DFT results

compound  space group  measured  method  result
Sn  P63/mmc  Sn (I41/amd): linear thermal expansion coefficient 23.8 10⁻⁶/K (298 K, commercially pure), Grüneisen parameter 2.25 (298 K, from compiled expansion); Sn (white, I41/amd): standard entropy 51.5 J/(mol K) (298 K, third-law calorimetry); Sn (β (white), I41/amd): heat capacity 26.99 J/(mol K) (298.15 K)  GGA-PBEsol  lowest ω_opt(Γ) (< 0 if imaginary) 27.37 cm⁻¹; directionally averaged linear coefficient of thermal expansion (CTE) at 300 K 5.603 ×10⁻⁶ K⁻¹; Grüneisen constant γ at 300 K 0.617; Cp (300 K) 24.27 J/(mol K); standard entropy at 298.15 K 43.76 J/(mol K)
delafossite CuAlO2  R-3m  linear thermal expansion coefficient 4.1 10⁻⁶/K (delafossite, along c, 298 to 1273 K), linear thermal expansion coefficient 11 10⁻⁶/K (delafossite, along a), linear thermal expansion coefficient 4.1 10⁻⁶/K (delafossite, along c)  GGA-PBEsol  lowest ω_opt(Γ) (< 0 if imaginary) 154.8 cm⁻¹; directionally averaged linear coefficient of thermal expansion (CTE) at 300 K 6.587 ×10⁻⁶ K⁻¹; α⊥c(300 K) 9.088 ×10⁻⁶ K⁻¹; linear thermal expansion coefficient parallel to the c axis at 300 K 1.584 ×10⁻⁶ K⁻¹; Grüneisen constant γ at 300 K 1.159; Cp (300 K) 71.36 J/(mol K)
ordered GaP0.75As0.25  P-4m2  -  GGA-PBEsol  lowest ω_opt(Γ) (< 0 if imaginary) 73.60 cm⁻¹; direction-averaged optical dielectric constant 11.33; directionally averaged linear coefficient of thermal expansion (CTE) at 300 K 5.272 ×10⁻⁶ K⁻¹; Grüneisen constant γ at 300 K 0.722; Cp (300 K) 44.56 J/(mol K); standard entropy at 298.15 K 55.82 J/(mol K)
cubic V3Si  -  linear thermal expansion coefficient 8 10⁻⁶/K (A15, Cr3Si type), heat capacity 91.4 J/(mol K) (298.15 K), standard entropy 101.46 J/(mol K) (298 K)  PET-OMAD-S (machine-learned potential)  lowest ω_opt(Γ) (< 0 if imaginary) 187.4 cm⁻¹; directionally averaged linear coefficient of thermal expansion (CTE) at 300 K 8.451 ×10⁻⁶ K⁻¹; Grüneisen constant γ at 300 K 1.626; Cp (300 K) 89.72 J/(mol K); standard entropy at 298.15 K 94.00 J/(mol K)
antifluorite Rh2P  -  -  GGA-PBEsol  lowest ω_opt(Γ) (< 0 if imaginary) 252.6 cm⁻¹; directionally averaged linear coefficient of thermal expansion (CTE) at 300 K 7.110 ×10⁻⁶ K⁻¹; Grüneisen constant γ at 300 K 2.021; Cp (300 K) 68.01 J/(mol K); standard entropy at 298.15 K 77.19 J/(mol K)
In3 La1  Pm-3m  -  GGA-PBEsol  lowest ω_opt(Γ) (< 0 if imaginary) 74.11 cm⁻¹; directionally averaged linear coefficient of thermal expansion (CTE) at 300 K 16.83 ×10⁻⁶ K⁻¹; Grüneisen constant γ at 300 K 1.877; Cp (300 K) 102.12 J/(mol K); standard entropy at 298.15 K 187.12 J/(mol K)
In1 Li1 O2  I41/amd  -  PET-OMAD-S (machine-learned potential)  lowest ω_opt(Γ) (< 0 if imaginary) 137.2 cm⁻¹; directionally averaged linear coefficient of thermal expansion (CTE) at 300 K 3.782 ×10⁻⁶ K⁻¹; Grüneisen constant γ at 300 K 0.377; Cp (300 K) 82.28 J/(mol K); standard entropy at 298.15 K 86.80 J/(mol K)
antifluorite Na2Te  -  heat capacity 77.3 J/(mol K) (C1 type, 298.15 K)  GGA-PBEsol  lowest ω_opt(Γ) (< 0 if imaginary) 137.5 cm⁻¹; directionally averaged linear coefficient of thermal expansion (CTE) at 300 K 27.00 ×10⁻⁶ K⁻¹; Grüneisen constant γ at 300 K 1.297; Cp (300 K) 74.88 J/(mol K); standard entropy at 298.15 K 124.83 J/(mol K)